{"compound": "Bi2InSbTe6", "space_group": "Pm", "method": "r²SCAN+rVV10", "lattice constant a [Å]": 7.461, "lattice constant b [Å]": 4.330, "lattice constant c [Å]": 10.65, "density [g/cm³]": 7.034, "mean distance to the nearest neighbour [Å]": 3.013, "β of the conventional cell [°]": 102.9}
{"compound": "Sc3CoPt2", "space_group": "P4/mmm", "system": "-0.75% biaxial strain in the (001) plane", "method": "PBEsol", "lattice constant a [Å]": 3.199, "lattice constant c [Å]": 9.612, "density [g/cm³]": 9.860, "mean distance to the nearest neighbour [Å]": 2.756, "shortest distance from Sc to its first shell of neighbours [Å]": 2.717, "longest distance from Sc to its first shell of neighbours [Å]": 3.301}
{"compound": "SrYZn2Ga2", "space_group": "P-3m1", "method": "r2SCAN", "lattice constant a [Å]": 4.463, "lattice constant c [Å]": 7.768, "density [g/cm³]": 5.537, "mean distance to the nearest neighbour [Å]": 2.794, "shortest distance between two atoms [Å]": 2.577}
{"compound": "L12 FeNi3", "measured": "a = 3.54 Å (L1_2)", "method": "RPBE", "lattice constant a [Å]": 3.579}
{"compound": "L11 PdAg", "method": "r2SCAN", "lattice constant a [Å]": 2.825, "lattice constant c [Å]": 13.85, "density [g/cm³]": 11.15, "mean distance to the nearest neighbour [Å]": 2.825}
{"compound": "Sn6Si3Ge", "space_group": "R3m", "system": "at 3 GPa", "method": "r2SCAN", "lattice constant a [Å]": 4.277, "lattice constant c [Å]": 52.47, "density [g/cm³]": 5.209, "mean distance to the nearest neighbour [Å]": 2.553, "shortest distance from Si to its first shell of neighbours [Å]": 2.373, "longest distance from Si to its first shell of neighbours [Å]": 2.600}
{"compound": "Pu", "space_group": "Fddd", "system": "(010) in-plane biaxial strain of +3.6%", "method": "r2SCAN", "remark": "doubtful", "lattice constant a [Å]": 3.744, "lattice constant c [Å]": 7.110}
{"compound": "InAl5", "space_group": "P2/m", "method": "r2SCAN", "lattice constant a [Å]": 4.158, "lattice constant b [Å]": 4.090, "lattice constant c [Å]": 6.533, "density [g/cm³]": 3.945, "mean distance to the nearest neighbour [Å]": 2.826, "mean distance from In to its 12 nearest neighbours [Å]": 2.957}
{"compound": "Ca2IrInN", "space_group": "P4/mmm", "method": "r2SCAN", "lattice constant a [Å]": 5.104, "lattice constant c [Å]": 3.808, "density [g/cm³]": 6.715, "mean distance to the nearest neighbour [Å]": 2.419, "mean distance from In to its 8 nearest neighbours [Å]": 3.184}
{"compound": "ZrTiGe", "space_group": "P-62m", "method": "r2SCAN", "lattice constant a [Å]": 7.309, "lattice constant c [Å]": 3.634, "density [g/cm³]": 6.273, "mean distance to the nearest neighbour [Å]": 2.744, "shortest distance from Zr to its first shell of neighbours [Å]": 2.657, "longest distance from Zr to its first shell of neighbours [Å]": 2.720}
{"compound": "CaPtGe", "space_group": "Imm2", "system": "Zn incorporated on the Pt sublattice, 1-in-8 replacement", "method": "r2SCAN", "lattice constant a [Å]": 4.366, "lattice constant b [Å]": 7.236, "lattice constant c [Å]": 7.531, "mean distance from the doped site to its 3 nearest neighbours [Å]": 2.601, "change in volume per atom [%]": 0.278}
{"compound": "N", "space_group": "Cmcm", "system": "pressurized to 3 GPa", "measured": "N2 (solid, Pa-3) at ambient pressure: density = 1.026 g/cm³ (solid at low temperature)", "method": "HSE06+D3", "lattice constant a [Å]": 4.296, "lattice constant b [Å]": 5.519, "lattice constant c [Å]": 5.289, "density [g/cm³]": 1.484, "mean distance to the nearest neighbour [Å]": 1.101, "shortest distance from N to its first shell of neighbours [Å]": 1.101}
{"compound": "Ta5Cr2", "space_group": "R-3m", "system": "(0001) in-plane biaxial strain of +0.75%", "method": "r2SCAN", "lattice constant a [Å]": 4.562, "lattice constant c [Å]": 18.99, "density [g/cm³]": 14.68, "mean distance to the nearest neighbour [Å]": 2.617, "shortest distance from Ta to its first shell of neighbours [Å]": 2.584, "longest distance from Ta to its first shell of neighbours [Å]": 3.215}
{"compound": "melilite-type Sr2CdGe2OS6", "measured": "a = 9.608 Å (single crystal, 296 K, single-crystal X-ray diffraction)", "method": "r²SCAN0", "lattice constant a [Å]": 9.638, "lattice constant c [Å]": 6.227}
{"compound": "epsilon-MoO3", "measured": "a = 3.954, b = 3.687, c = 7.095 Å (on the paper's own axes)", "method": "r²SCAN+rVV10", "lattice constant a [Å]": 3.905, "lattice constant b [Å]": 3.677, "lattice constant c [Å]": 7.075}
{"compound": "Hf3TaNi2", "space_group": "Fmm2", "method": "r2SCAN", "lattice constant a [Å]": 5.095, "lattice constant b [Å]": 9.023, "lattice constant c [Å]": 8.877}
{"compound": "CaCl2-type CaBr2", "measured": "a = 6.584, b = 6.871, c = 4.342 Å (diffraction, on the paper's own axes)", "method": "AM05", "lattice constant a [Å]": 6.641, "lattice constant b [Å]": 6.899, "lattice constant c [Å]": 4.342}
{"compound": "ordered In0.25Ga0.75Te", "space_group": "P63mc", "system": "Ge incorporated on the Ga sublattice (site 3 of 3), 1-in-18 replacement", "method": "r²SCAN+D3(BJ)", "lattice constant a [Å]": 4.132, "lattice constant c [Å]": 34.36, "mean distance from the doped site to its 4 nearest neighbours [Å]": 2.693, "change in volume per atom [%]": 0.043}
{"compound": "Si3Ge2Sn", "space_group": "Cm", "system": "Ga substituting for Sn (next to 4 Ge), 1 in 6", "method": "r2SCAN", "lattice constant a [Å]": 17.64, "lattice constant b [Å]": 3.965, "lattice constant c [Å]": 8.031, "mean distance from the doped site to its 4 nearest neighbours [Å]": 2.439, "change in volume per atom [%]": -1.344}
{"compound": "VNi2Al", "space_group": "Fm-3m", "system": "Zn substituting for Al, 1 in 8", "method": "r2SCAN", "lattice constant a [Å]": 5.744, "mean distance from the doped site to its 8 nearest neighbours [Å]": 2.526, "change in volume per atom [%]": -0.232}
{"compound": "Mn2Fe3Ni2", "space_group": "I4mm", "system": "(110) in-plane biaxial strain of -1%", "method": "PBEsol", "remark": "doubtful", "lattice constant a [Å]": 2.436, "lattice constant c [Å]": 24.36, "density [g/cm³]": 9.075, "mean distance to the nearest neighbour [Å]": 2.409, "shortest distance from Ni to its first shell of neighbours [Å]": 2.433, "longest distance from Ni to its first shell of neighbours [Å]": 2.483}
{"compound": "beta-B2O3", "space_group": "Cmc21", "system": "H incorporated on the O sublattice (3-fold site), 1-in-18 replacement", "method": "HSE06", "lattice constant a [Å]": 7.841, "lattice constant b [Å]": 4.667, "lattice constant c [Å]": 4.100, "mean distance from the doped site to its 3 nearest neighbours [Å]": 1.627, "change in volume per atom [%]": 0.950}
{"compound": "Ca3Ga4Si2", "space_group": "C2/m", "method": "r2SCAN", "lattice constant a [Å]": 11.39, "lattice constant b [Å]": 4.154, "lattice constant c [Å]": 8.413, "density [g/cm³]": 3.831, "mean distance to the nearest neighbour [Å]": 2.657, "β of the conventional cell [°]": 97.48}
{"compound": "ZrTiTe4", "space_group": "P2/m", "system": "Co substituting for Ti, 1 in 4", "method": "r²SCAN+rVV10", "lattice constant a [Å]": 6.638, "lattice constant b [Å]": 3.886, "lattice constant c [Å]": 6.687, "mean distance from the doped site to its 6 nearest neighbours [Å]": 2.662, "change in volume per atom [%]": -1.146}
{"compound": "TiCo2Al3", "space_group": "P4/mmm", "method": "r2SCAN", "lattice constant a [Å]": 2.809, "lattice constant c [Å]": 9.748, "density [g/cm³]": 5.327, "mean distance to the nearest neighbour [Å]": 2.508, "mean distance from Co to its 8 nearest neighbours [Å]": 2.448}
{"compound": "NbW4AlN6", "space_group": "P3m1", "system": "Mo incorporated on the W sublattice (site 4 of 4), doped with 25% molybdenum", "method": "r2SCAN", "lattice constant a [Å]": 2.991, "lattice constant c [Å]": 18.19, "mean distance from the doped site to its 4 nearest neighbours [Å]": 2.021, "change in volume per atom [%]": 0.179}
{"compound": "hexagonal MnPtGa", "space_group": "P63/mmc", "measured": "a = 4.334, c = 5.583 Å (single crystal, 300 K, single-crystal X-ray diffraction)", "method": "PBE", "lattice constant a [Å]": 4.344, "lattice constant c [Å]": 5.531}
{"compound": "Hf2Sn2S5Se3", "space_group": "Pm", "method": "r²SCAN+D3(BJ)", "lattice constant a [Å]": 6.400, "lattice constant b [Å]": 3.698, "lattice constant c [Å]": 12.22}
{"compound": "2H-MoTe2", "system": "(0001) in-plane biaxial strain of +2%", "measured": "unstrained MoTe2 (hexagonal, P63/mmc): a = 3.52, c = 13.97 Å, density = 7.7 g/cm³ (298 K)", "method": "r²SCAN+rVV10", "lattice constant a [Å]": 3.617, "lattice constant c [Å]": 14.06, "density [g/cm³]": 7.322, "mean distance to the nearest neighbour [Å]": 2.739, "shortest distance from Mo to its first shell of neighbours [Å]": 2.739, "longest distance from Mo to its first shell of neighbours [Å]": 2.739}
{"compound": "Pb3Te2Br2", "space_group": "C2/m", "system": "(001) in-plane biaxial strain of -0.75%", "method": "r2SCAN", "lattice constant a [Å]": 15.06, "lattice constant b [Å]": 4.545, "lattice constant c [Å]": 7.977, "density [g/cm³]": 6.497, "mean distance to the nearest neighbour [Å]": 3.084, "shortest distance from Pb to its first shell of neighbours [Å]": 3.046}
{"compound": "GaAl4N2P3", "space_group": "I-4m2", "method": "r2SCAN", "lattice constant a [Å]": 3.579, "lattice constant c [Å]": 24.60}
{"compound": "Mn3Si4", "space_group": "I4/mmm", "system": "nonmagnetic calculation", "method": "PBEsol", "lattice constant a [Å]": 2.873, "lattice constant c [Å]": 18.41, "density [g/cm³]": 6.058, "mean distance to the nearest neighbour [Å]": 2.362}